Sn2Ge5C [R3m]
functional: PET-MAD-S 1.6 (machine-learned potential)
remark: without LO-TO splitting
highest zone-center phonon frequency: 503 cm⁻¹

MgCl2, sheet, +0.5% biaxial strain in its plane
functional: PET-MAD-S 1.6 (machine-learned potential)
remark: without LO-TO splitting
highest zone-center phonon frequency: 386 cm⁻¹

Ba3 O9 Sr1 Ta2 [P6₃/mmc]
functional: r2SCAN meta-GGA
remark: has imaginary modes; without LO-TO splitting
highest zone-center phonon frequency: 851 cm⁻¹

CsCl-type RhIn, (001) plane strained biaxially by -2%
functional: BEEF-vdW
remark: without LO-TO splitting
highest zone-center phonon frequency: 170 cm⁻¹

Bi2Si2O7 [C2/m]
functional: r²SCANh
remark: without LO-TO splitting
highest zone-center phonon frequency: 1060 cm⁻¹

Au1 Ca2 P1 [Fm3̄m]
functional: PET-OMAD-S (machine-learned potential)
remark: without LO-TO splitting
highest zone-center phonon frequency: 201 cm⁻¹

Ag2 Y1 Zn2 [I4/mmm], +2.4% (110) biaxial strain, out-of-plane dimension fixed
functional: HSE06 hybrid DFT
remark: without LO-TO splitting
highest zone-center phonon frequency: 201 cm⁻¹

KLaS₂ (potassium lanthanum sulfide) [R3̄m], -1.5% axial strain in the [11̄00] direction
functional: HSE06 hybrid DFT
remark: without LO-TO splitting
highest zone-center phonon frequency: 247 cm⁻¹

Se1 Te2 [P6₃mc]
functional: HSE06+D3
remark: without LO-TO splitting
highest zone-center phonon frequency: 211 cm⁻¹

pyrite-type silicon dioxide, pressure: 1.5 GPa
functional: non-SCC DFTB (tight binding)
remark: without LO-TO splitting
highest zone-center phonon frequency: 898 cm⁻¹
measured: SiO2 (P42/mnm) at ambient pressure: highest zone-centre phonon = 966.2 cm⁻¹ (Raman)